Calculated properties

r2SCAN meta-GGA predicts that the 193Ir Mössbauer parameters of GeIrS (P21/c) has an Ir IS vs. Ir metal of -0.60 mm/s.
r2SCAN meta-GGA predicts that Y5Mg4Al (P4/mmm) has a reflectance (λ = 450 nm) of 54 %, a reflectance (λ = 550 nm) of 53 %, a reflectance (λ = 633 nm) of 54 % and a reflectance (λ = 650 nm) of 54 %.
r2SCAN meta-GGA gives BaScSi (P4/nmm) a theoretical density of 3.992 g/cm³, an average nearest-neighbor distance ⟨d_NN⟩ of 2.996 Å, a cell parameter a of 4.853 Å, a unit cell dimension c of 7.432 Å and an average distance from the Si site to its 4 nearest neighbors of 2.763 Å.
EAM (force field) gives Ta5Pt2 (I4/mmm) (remark: doubtful: it relaxed to a cell whose proportions differ from the given one's by over 8%) a G_VRH of 56.13 GPa, an aggregate Young's modulus Y (VRH) of 153.5 GPa, an elastic stiffness c11 of 238.0 GPa, an elastic stiffness c12 of 170.2 GPa, an elastic stiffness c13 of 170.8 GPa and an elastic stiffness c33 of 233.1 GPa.
r2SCAN meta-GGA predicts that the (101) surface of BaY2PtO5 (P4/mbm) (ending in Y over O) has an E_surf of 1.34 J m-2.
r2SCAN meta-GGA predicts that MgRhF6 (P312) has an electric field gradient V_zz at F of 17.4 ×10²¹ V/m² and an EFG asymmetry parameter η at the F site of 0.16.
r2SCAN+rVV10 gives zinc hexafluoroarsenate (P-1) a bandgap pressure coefficient α_P of 34.7 meV/GPa, a computed change in band gap per unit volumetric strain of -0.95 eV, a computed slope of the minimum direct gap vs. ln(V/V_0) of -1.50 eV and an inverse volume compressibility of 27.3 GPa.
HSE06 hybrid DFT predicts that a neutral O-site vacancy (VO) (site 1 of 3) in BaSnNb2O8 (P-1) (supercell of 36 atoms) has a mean outward relaxation of the nearest neighbours around the defect of -0.322 Å and a maximum atomic displacement in the host lattice of 0.394 Å.
r2SCAN meta-GGA gives calcium tin oxide (Pnma) a modulus of elasticity in shear of 89.0 GPa, a Young's modulus of 227 GPa, a Poisson coefficient of 0.27, a theoretical density of 5.55 g/cm³, an inverse volume compressibility of 166 GPa and a universal elastic anisotropy index of 0.05. Measurements on CaSnO3 (Pnma) find a shear modulus of 89.3 GPa (powder, ultrasonic interferometry), a density of 5.572 g/cm³ (perovskite type, X-ray cell volume) and a bulk modulus of 163 GPa.
r2SCAN meta-GGA gives Zr2As (I4/mmm) (+1% axial strain in the [001] direction) a frequency of the lowest Γ-point optical mode (negative values denote imaginary frequencies) of 95.19 cm-1.
r2SCAN meta-GGA gives Pd5AuBi2 (Pmma) a volume-specific absorption cross-section σ_abs/V of a small sphere in H₂O (400–700 nm) of 15 μm²/μm³ and a volume-specific absorption cross-section σ_abs/V of a small sphere in H₂O (700–1350 nm) of 5.6 μm²/μm³.
r2SCAN+rVV10 gives Sr2NiCuSb2 (P-6m2) a volume-specific absorption cross-section σ_abs/V of a small sphere in H₂O (400–700 nm) of 16 μm²/μm³ and a volume-specific absorption cross-section σ_abs/V of a small sphere in H₂O (700–1350 nm) of 9.8 μm²/μm³.